[PBEsol] tetragonal Ce₂Ir₃PdSi₄ (No. 115), at 7.5 GPa: volume = 16.2 Å³/atom
[rVV10] monoclinic Sn₃GeS₂Se₆ (No. 6): volume = 25.3 Å³/atom
[rVV10] trigonal TaWS₃Se (No. 156): volume = 20.0 Å³/atom
[r2SCAN] monoclinic MgSc₃GeN₅ (No. 6): volume = 11.5 Å³/atom
[PBEsol] MgScIrNi (F-43m): volume = 15.0 Å³/atom
[r2SCAN+rVV10] monoclinic Cs₃RhI₆ (No. 12): volume = 45.6 Å³/atom
[PBEsol] Zn3V2O8 (P-1), at 5 GPa: volume = 11.4 Å³/atom
[r2SCAN+SOC] hexagonal Zr₄C₂AsSe (No. 187): volume = 16.5 Å³/atom
[PBEsol] tetragonal Pt₆AgAu (No. 123), m/n superlattice, m = 2, n = 2: volume = 15.4 Å³/atom
[r2SCAN+rVV10] tetragonal Ca₂Bi₄Sb (No. 139): volume = 31.8 Å³/atom
[r2SCAN+U] tetragonal Tl₂Ba₂CaCu₂O₈ (No. 139): volume = 15.4 Å³/atom; vs expt.: volume = 14.52 Å³/atom (diffraction)
[r2SCAN] Zr2Ag (C2/m): volume = 21.2 Å³/atom; vs expt.: Zr2Ag (I4/mmm): volume = 21.08 Å³/atom (diffraction)
[r2SCAN] monoclinic Na₂CuAg₃Cl₆ (No. 5), under biaxial strain of -1.2% in the (100) plane: volume = 25.2 Å³/atom
[r2SCAN] tetragonal Cu₄HfSe₄ (No. 121): volume = 20.7 Å³/atom
[r2SCAN] cubic RbAg₃Cd₄F₁₂ (No. 204): volume = 15.4 Å³/atom
[PET-OMat-S (machine-learned potential)] orthorhombic Co₂SnPb₃ (No. 42): volume = 20.8 Å³/atom
[r2SCAN+rVV10] tetragonal Sr₂LaInN (No. 123): volume = 28.3 Å³/atom
[PBEsol] monoclinic Mg₂SnGeO₆ (No. 12): volume = 10.1 Å³/atom
[r2SCAN] tetragonal LiHf₃N₄ (No. 139): volume = 11.1 Å³/atom
[r2SCAN+rVV10] orthorhombic C₆H₁₄Ge₃N₂O₆ (No. 18): volume = 9.2 Å³/atom; vs expt.: volume = 9.65 Å³/atom (295 K, diffraction)
[r2SCAN] tetragonal VMn₂ (No. 139): volume = 14.0 Å³/atom
[r2SCAN] alpha-NaFeO2-type SrHfN₂: volume = 14.3 Å³/atom
[MACE-MPA-0 (machine-learned potential)] CrB-type YCo (Cmcm): volume = 20.4 Å³/atom
[r2SCAN+U] rhombohedral Pb₂ZnNiO₆ (No. 146): volume = 12.0 Å³/atom